DFT results

zirconium diselenide (space group P6_3/mmc) by r²SCAN+D3(BJ) (remark: doubtful: the gap is so narrow that the bands may be crossed or inverted) => theoretical band gap 0.1 eV [lab value: ZrSe2 (P-3m1): band gap = 1.18 eV]
La2Se2S (space group Cmc2_1) by r²SCAN+rVV10 => S-site V_zz -1.71 ×10²¹ V/m², EFG asymmetry parameter η at the S site 0.45, absolute value of the nuclear quadrupole coupling constant of sulfur 2.87 MHz, highest NQR transition frequency for S 1.48 MHz
TiCu2Al4 (space group R3m), (11-20) surface, 7.0 Å film by DFT (r2SCAN) => electronic density of states near the Fermi level (within about 0.2 eV) 0.512 states/eV per atom
NaCeCu2F8 (space group I422) by r²SCAN+U => n(Ce 5d) per atom summed over filled states 1.0, cerium 5d band centre (filled states only, valence band top at zero) -6.17 eV, n(Ce 4f) per atom summed over filled states 1.1, cerium 4f band centre (filled states only, valence band top at zero) -0.57 eV, n(Cu 3d) per atom summed over filled states 9.2, copper 3d band centre (filled states only, valence band top at zero) -3.26 eV
RbKIrF6 (space group P312) by r²SCAN shifted to the HSE06 gap => theoretical absorption threshold measured from the band-gap energy 1.07 eV, direct absorption edge (α = 10 μm⁻¹) 5.91 eV, linear absorption coefficient (direct transitions, 589 nm) 0.00 per μm, theoretical maximum power conversion efficiency of a 0.5 μm thick solar cell from direct absorption 1.3 %
A-type Y2O3 (space group P-3m1), -2.4% uniaxial strain along [1-100] by mBJ => directionally averaged hole effective mass (harmonic mean) 1.193 m0
SbAlNP (space group P2221) by DFT (PBEsol) => softest optical mode frequency at q = 0 (negative if unstable) -159.4 1/cm
BaSr2Al (space group P4/mmm) by DFT (r2SCAN) => g(E_F) 0.63 per eV per atom
InGa2N2As (space group Imm2) by hybrid DFT (HSE06) => atomic volume 16 Å³ per atom
In2Ga3Sn2 (space group P-1) by DFT (r2SCAN) => imaginary part of the interband dielectric function at 0.5 eV 137, imaginary part of the interband dielectric function at 0.75 eV 101, imaginary part of the interband dielectric function at 1 eV 80, imaginary part of the interband dielectric function at 1.25 eV 69, imaginary part of the interband dielectric function at 1.5 eV 54, imaginary part of the interband dielectric function at 2 eV 27
TiTaRh (space group C2/m) by DFT (r2SCAN) => resistivity–mean free path product along the worst axis 15.9 ×10⁻¹⁶ Ω m²
Mg2CdZn2Te5 (space group C2) by DFT (r2SCAN) => mass density 4.84 g/cm³, energy above the lowest-energy combination of other phases 11 meV atom⁻¹, cohesive energy (E_coh) 2.63 eV atom⁻¹